Computed values

Calculations on silver metavanadate (AgVO₃) [R3̄] with r2SCAN+U, harmonic yield a ratio of upper to lower edge of the lowest phonon band gap (r2SCAN+U, 1 if no gap) of 1.03, a phonon zero-point energy EZP from r2SCAN with a Hubbard U correction of 63.3 meV per atom, a vibrational contribution to the entropy at T = 298 K from r2SCAN with a Hubbard U correction of 114.5 J/(mol K) and a phonon heat capacity at 298 K in the harmonic approximation (r2SCAN+U) of 96.5 J/(mol K). Calculations on HfMg2B6 [R-3m] with PET-OMAD-S (machine-learned potential) yield an average linear CTE at 300 K of 7.666 ppm/°C, an average Grüneisen parameter at 300 K of 1.487, a constant-pressure heat capacity (Cp) at 300 K of 147.51 J/(mol K) and an entropy (298.15 K) of 113.67 J/(mol K). With a learned potential, quasi-harmonic to first order, at constant pressure, on a structure that the potential relaxed and DFT didn't, we obtain for LuYSnC [P6₃mc] a molar heat capacity Cp at 300 K using a machine-learning force field of 90.8 J/(mol K). With PET-OMAD-S (machine-learned potential), we obtain for CuIr [P6̄m2] a lowest optical-branch frequency at the BZ center (negative for an imaginary mode) of 115.1 cm-1, an average linear CTE at 300 K of 9.924 ppm/°C, a linear thermal expansivity normal to the c-axis at 300 K of 7.974 ppm/°C, a linear thermal expansion coefficient parallel to the c axis at 300 K of 13.82 ppm/°C, an average Grüneisen parameter at 300 K of 2.422 and a constant-pressure heat capacity (Cp) at 300 K of 48.68 J/(mol K). Calculations on Mg₃B₅H₂₁ [Cc] with a learned potential, harmonic, on a structure that the potential relaxed and DFT didn't yield a zero-point vibrational energy (ZPVE) from a machine-learning interatomic potential of 202.7 meV per atom and a vibrational entropy at 298 K from a machine-learning potential of 310 J/(mol K). Measurements on K (Im-3m) find a linear thermal expansion coefficient of 83 10⁻⁶/K (295 K), a Grüneisen parameter of 1.37 (298 K), a heat capacity of 29.58 J/(mol K) (bcc, 298 K) and a standard entropy of 15.2 cal/(mol K) (298 K, heat capacity integration). With DFT-PBEsol, we obtain for body-centered cubic potassium metal (K) (remark: doubtful) an average linear CTE at 300 K of 61.92 ppm/°C, an average Grüneisen parameter at 300 K of 1.171, a constant-pressure heat capacity (Cp) at 300 K of 26.99 J/(mol K) and an entropy (298.15 K) of 62.07 J/(mol K). Calculations on Cd2HgS3 [Imm2] with DFT-PBEsol yield a lowest optical-branch frequency at the BZ center (negative for an imaginary mode) of 32.37 cm-1, an average linear CTE at 300 K of 3.132 ppm/°C, an average Grüneisen parameter at 300 K of 0.372, a constant-pressure heat capacity (Cp) at 300 K of 139.62 J/(mol K) and an entropy (298.15 K) of 232.68 J/(mol K). Calculations on Rh₂Pt [Pnma] (element: Pt) with PBEsol, harmonic, at constant volume yield an isochoric heat capacity at T = 298 K from harmonic lattice dynamics (DFT-PBEsol) of 70.8 J/(mol K). In experiments on Ti (P6/mmm), the linear thermal expansion coefficient is 8.36 10⁻⁶/K (polycrystal, 300 K, X-ray diffraction), the linear thermal expansion coefficient is 8.44 10⁻⁶/K (polycrystal, in the basal plane, 300 K, X-ray diffraction) and the linear thermal expansion coefficient is 8.25 10⁻⁶/K (polycrystal, along c, 300 K, X-ray diffraction). In experiments on Ti (P63/mmc), the Grüneisen parameter is 1.09 and the heat capacity is 24.8 J/(mol K). Calculations on omega-phase titanium (Ti) with DFT-PBEsol yield a lowest optical-branch frequency at the BZ center (negative for an imaginary mode) of 137.6 cm-1, an average linear CTE at 300 K of 8.452 ppm/°C, a linear thermal expansivity normal to the c-axis at 300 K of 10.70 ppm/°C, a linear thermal expansion coefficient parallel to the c axis at 300 K of 3.962 ppm/°C, an average Grüneisen parameter at 300 K of 1.249 and a constant-pressure heat capacity (Cp) at 300 K of 24.16 J/(mol K). As measured, BeO (P63mc) has a standard entropy of 14 J/(mol K) (hexagonal). With PET-OMAD-S (machine-learned potential), we obtain for wurtzite beryllia (BeO) [P6₃mc] an entropy (298.15 K) of 14.872 J/(mol K). Calculations on C15 ScAl₂ with PET-OMAD-S (machine-learned potential) yield a lowest optical-branch frequency at the BZ center (negative for an imaginary mode) of 123.4 cm-1, an average linear CTE at 300 K of 10.01 ppm/°C, an average Grüneisen parameter at 300 K of 1.144, a constant-pressure heat capacity (Cp) at 300 K of 68.25 J/(mol K) and an entropy (298.15 K) of 78.57 J/(mol K). With harmonic phonons (r2SCAN+U, with PBEsol+U's Born charges), we obtain for CoHfF₆ [R3̄] a ratio of upper to lower edge of the lowest phonon band gap (r2SCAN+U, 1 if no gap) of 1.38, a phonon zero-point energy EZP from r2SCAN with a Hubbard U correction of 49.5 meV per atom, a vibrational contribution to the entropy at T = 298 K from r2SCAN with a Hubbard U correction of 212.0 J/(mol K) and a phonon heat capacity at 298 K in the harmonic approximation (r2SCAN+U) of 168.8 J/(mol K). Calculations on half-Heusler ThPtSn (element: Sn) with PBEsol, harmonic yield a top-to-bottom frequency ratio of the lowest-lying gap in the PBEsol phonon spectrum (1 when there is no gap) of 1, a PBEsol zero-point energy of 19.8 meV per atom, a S_vib (298 K, PBEsol) of 130.5 J/(mol K), an isochoric heat capacity at T = 298 K from harmonic lattice dynamics (DFT-PBEsol) of 72.9 J/(mol K), a Sn-projected mean phonon frequency from PBEsol of 123 cm-1 and a single-axis r.m.s. vibration amplitude of tin at 298 K calculated with the PBEsol functional of 0.078 Å. With DFT-PBEsol, we obtain for Y₃ScNi₄Bi₄ [P4̄3m] an average linear CTE at 300 K of 11.41 ppm/°C, an average Grüneisen parameter at 300 K of 1.691, a constant-pressure heat capacity (Cp) at 300 K of 291.8 J/(mol K) and an entropy (298.15 K) of 438.4 J/(mol K). In experiments on Si (Fd-3m), the linear thermal expansion coefficient is 2.5 10⁻⁶/K (diamond cubic, 298 K), the Grüneisen parameter is 0.44 (298 K, heat capacity taken from Debye model, expansion and bulk modulus), the heat capacity is 20 J/(mol K) (diamond, 300 K) and the standard entropy is 19 J/(mol K) (cubic). Calculations on diamond cubic Si [Fd-3m] with DFT-PBE yield an average linear CTE at 300 K of 2.894 ppm/°C, an average Grüneisen parameter at 300 K of 0.473, a constant-pressure heat capacity (Cp) at 300 K of 20.08 J/(mol K) and an entropy (298.15 K) of 19.53 J/(mol K). Experiment gives RbBr (Fm-3m) a linear thermal expansion coefficient of 38 10⁻⁶/K (NaCl type), a Grüneisen parameter of 1.47 (300 K), a heat capacity of 51.71 J/(mol K) (298 K) and a standard entropy of 110 J/(mol K) (298 K). Calculations on rock-salt RbBr [Fm-3m] with DFT-PBEsol yield an average linear CTE at 300 K of 39.24 ppm/°C, an average Grüneisen parameter at 300 K of 1.605, a constant-pressure heat capacity (Cp) at 300 K of 52.20 J/(mol K) and an entropy (298.15 K) of 108.16 J/(mol K).